Li3AgBr4 (Pm-3m) was studied in GGA-PBEsol, where its mean electronic relative permittivity equals 4.298, its mean linear thermal expansion coefficient at 300 K equals 37.46 10⁻⁶/K, its entropy at 298.15 K equals 335.04 J/(mol K), its long-wavelength refractive index (mean over directions) equals 2.073 and its birefringence (extraordinary less ordinary index) equals 0.000. Within GGA-PBEsol, Sr4SeS3 (Pm-3m) is found to have a mean electronic relative permittivity of 5.004, a mean linear thermal expansion coefficient at 300 K of 13.88 10⁻⁶/K, a mean Grüneisen parameter at 300 K of 1.477, a heat capacity at constant pressure at 300 K of 194.08 J/(mol K), an entropy at 298.15 K of 285.76 J/(mol K) and a long-wavelength refractive index (mean over directions) of 2.237. Rb4Br3Cl (Pm-3m) was studied in GGA-PBEsol, where its mean electronic relative permittivity equals 2.536, its mean linear thermal expansion coefficient at 300 K equals 40.18 10⁻⁶/K, its mean Grüneisen parameter at 300 K equals 1.665, its heat capacity at constant pressure at 300 K equals 209.20 J/(mol K), its entropy at 298.15 K equals 422.56 J/(mol K) and its long-wavelength refractive index (mean over directions) equals 1.593. Within GGA-PBEsol, calcite-type zinc carbonate (ZnCO3) is found to have a mean electronic relative permittivity of 3.486, a mean linear thermal expansion coefficient at 300 K of 10.87 10⁻⁶/K, a mean Grüneisen parameter at 300 K of 1.460, a heat capacity at constant pressure at 300 K of 80.05 J/(mol K), an entropy at 298.15 K of 80.85 J/(mol K) and a long-wavelength refractive index (mean over directions) of 1.867. When ZnCO3 (R-3c) is measured, the linear thermal expansion coefficient is 9.07 10⁻⁶/K (calcite type, in the basal plane, 298 K), the heat capacity is 79.7 J/(mol K) (298 K), the standard entropy is 82.4 J/(mol K) (smithsonite, 298 K) and the refractive index is 1.7. lithium iodide (LiI) (Fm-3m) was studied in GGA-PBEsol, where its mean electronic relative permittivity equals 4.349, its mean linear thermal expansion coefficient at 300 K equals 45.88 10⁻⁶/K, its mean Grüneisen parameter at 300 K equals 2.026, its heat capacity at constant pressure at 300 K equals 51.80 J/(mol K), its entropy at 298.15 K equals 83.00 J/(mol K) and its long-wavelength refractive index (mean over directions) equals 2.085. Measurements on it find an electronic permittivity of 3.8 (tabulated), a linear thermal expansion coefficient of 56 10⁻⁶/K (273 to 350 K), a Grüneisen parameter of 2.19 (NaCl structure, from thermal data), a heat capacity of 51 J/(mol K) (298.15 K, evaluated compilation), a standard entropy of 86.7 J/(mol K) (cubic, 298 K) and a refractive index of 1.955 (NaCl type, at 589 nm, 291 K). niningerite (magnesium sulfide) (MgS) was studied in DFT-LDA, where its mean electronic relative permittivity equals 5.597, its mean linear thermal expansion coefficient at 300 K equals 14.29 10⁻⁶/K, its mean Grüneisen parameter at 300 K equals 1.621, its heat capacity at constant pressure at 300 K equals 45.72 J/(mol K), its entropy at 298.15 K equals 49.48 J/(mol K) and its long-wavelength refractive index (mean over directions) equals 2.366. When it is measured, the electronic permittivity is 5.11 (rock-salt), the linear thermal expansion coefficient is 14.6 10⁻⁶/K (cubic), the heat capacity is 45.6 J/(mol K) (298.15 K, evaluated compilation), the standard entropy is 50.3 J/(mol K) (cubic, 298 K) and the refractive index is 2.271 (B1, at 589 nm). K8Te3Se (Pm-3m) was studied in GGA-PBEsol, where its mean electronic relative permittivity equals 3.507, its mean linear thermal expansion coefficient at 300 K equals 27.94 10⁻⁶/K, its mean Grüneisen parameter at 300 K equals 1.305, its heat capacity at constant pressure at 300 K equals 303.7 J/(mol K), its entropy at 298.15 K equals 567.8 J/(mol K) and its long-wavelength refractive index (mean over directions) equals 1.873. CaMg2C3N6 (C2/m) was studied in GGA-PBEsol, where its mean electronic relative permittivity equals 3.441, its mean linear thermal expansion coefficient at 300 K equals 10.72 10⁻⁶/K, its mean Grüneisen parameter at 300 K equals 1.172, its heat capacity at constant pressure at 300 K equals 201.0 J/(mol K), its entropy at 298.15 K equals 186.0 J/(mol K) and its long-wavelength refractive index (mean over directions) equals 1.855. Within GGA-PBEsol, B6Sb5As (Cm) is found to have a mean electronic relative permittivity of 11.24, a mean linear thermal expansion coefficient at 300 K of 4.449 10⁻⁶/K, a mean Grüneisen parameter at 300 K of 0.829, a heat capacity at constant pressure at 300 K of 221.9 J/(mol K), an entropy at 298.15 K of 238.7 J/(mol K) and a long-wavelength refractive index (mean over directions) of 3.353. Within GGA-PBEsol, NaLi2Rh3O6 (C2/m) is found to have a mean electronic relative permittivity of 7.154, a mean linear thermal expansion coefficient at 300 K of 15.97 10⁻⁶/K, a mean Grüneisen parameter at 300 K of 1.799, a heat capacity at constant pressure at 300 K of 239.3 J/(mol K), an entropy at 298.15 K of 213.1 J/(mol K) and a long-wavelength refractive index (mean over directions) of 2.675. Within GGA-PBEsol, alpha-CsCl (Pm-3m) is found to have a mean electronic relative permittivity of 2.974, a mean linear thermal expansion coefficient at 300 K of 49.37 10⁻⁶/K, a mean Grüneisen parameter at 300 K of 2.289, a heat capacity at constant pressure at 300 K of 54.16 J/(mol K), an entropy at 298.15 K of 101.98 J/(mol K) and a long-wavelength refractive index (mean over directions) of 1.724. In the lab, CsCl (Pm-3m) shows an electronic permittivity of 2.6, a linear thermal expansion coefficient of 49.5 10⁻⁶/K (B2, 303 to 348 K), a Grüneisen parameter of 2.03 (CsCl type, 298 K), a heat capacity of 52.48 J/(mol K) (300 K), a standard entropy of 101 J/(mol K) (298 K) and a refractive index of 1.6418 (cubic, at 589 nm, 298 K). Within GGA-PBEsol, LuScP2O8 (I-4m2) is found to have a mean electronic relative permittivity of 3.631, a mean linear thermal expansion coefficient at 300 K of 5.110 10⁻⁶/K, a thermal expansion coefficient across the c axis at 300 K of 4.772 10⁻⁶/K, a thermal expansion coefficient along the c axis at 300 K of 5.787 10⁻⁶/K, a mean Grüneisen parameter at 300 K of 0.946 and a heat capacity at constant pressure at 300 K of 200.2 J/(mol K).